Calculated properties

When AlN: AlN with 2 B and 1 Si added, and 2 Al removed, in charge state +2, structure a2893c is calculated with PBEsol, the energy from the start is -2.54 eV. We ran r²SCAN on H-LaBO3 (P21/m) and found that its electronic permittivity by r2SCAN is 3.48. When BaGdPt2 (Pmmn, orthorhombic) is calculated with r²SCAN (remark: the magnetic order is undecided), the magnetisation is 0.80 T, the size of the spin polarisation at Fermi level is 4 % and the lead of parallel spins over the best other order is 1 meV per magnetic atom. When Co2TaSn (Fm-3m, cubic) is calculated with r²SCAN, the lead of parallel spins over the best other order is 44 meV per magnetic atom. We ran r²SCAN on NbSiC2 (P3m1, trigonal) and found that its lowest optical phonon at the zone centre (negative if imaginary) is 157.2 cm⁻¹. When YAu2Si2 (I4/mmm, tetragonal) is calculated with r²SCAN, the density is 9.74 g/cm³, the cohesive energy is 4.66 eV/atom and the states at Fermi level is 0.23 per eV per atom. When Ba3Tm4O9 (R3, rhombohedral) is calculated with r²SCAN (remark: 4f levels left out), the calculated band gap is 4.23 eV. We ran LDA+U on Mg2TiSnO6 (R3, rhombohedral) and found that its hole mass (harmonic mean over directions) is 1.775 m_e and its energy of mixing from MgTiO3 and MgSnO3 in the R-3 structure is 23.98 meV/atom. When RaPd2As (P4/nmm, tetragonal) is calculated with r²SCAN, the net moment is 0.00 μB/atom. We ran r2SCAN with independent particles and r2SCAN's gap, where absorption reaches 1 per μm on Zr2Se3S (R-3m, rhombohedral) and found that its photon energy at which absorption reaches 1 per μm is 0.64 eV. When Ti2O3S (C2/m) is calculated with r²SCAN, the net moment is 0.00 μB/atom. When AuCu3-type YIn3 (Pm-3m, cubic) ((001) biaxial strain, ε = -0.5%) is calculated with PET-OMat-S (machine-learned potential) (remark: without LO-TO splitting), the top optical phonon is 155 cm-1. Measurements on BAs (zinc blende, F-43m) find a highest zone-centre phonon of 697.7 cm⁻¹ (single crystal, Raman spectroscopy). When wurtzite BAs (P6_3mc, hexagonal) is calculated with GGA-PBE (remark: without LO-TO splitting), the top optical phonon is 685 cm-1. We ran GGA-PBEsol on L12 ScAl3 ((110) biaxial strain, ε = -4.5%) and found that its phonon-limited resistivity at 300 K is 6.1 μΩ cm. We ran r²SCAN on wadeite (K2ZrSi3O9) and found that its net moment is 0.00 μB/atom. When the (010) surface of Cu2SnS3 (Cc) (5.7 Å film) is calculated with r2SCAN+rVV10, the surface electron affinity is 4.96 eV.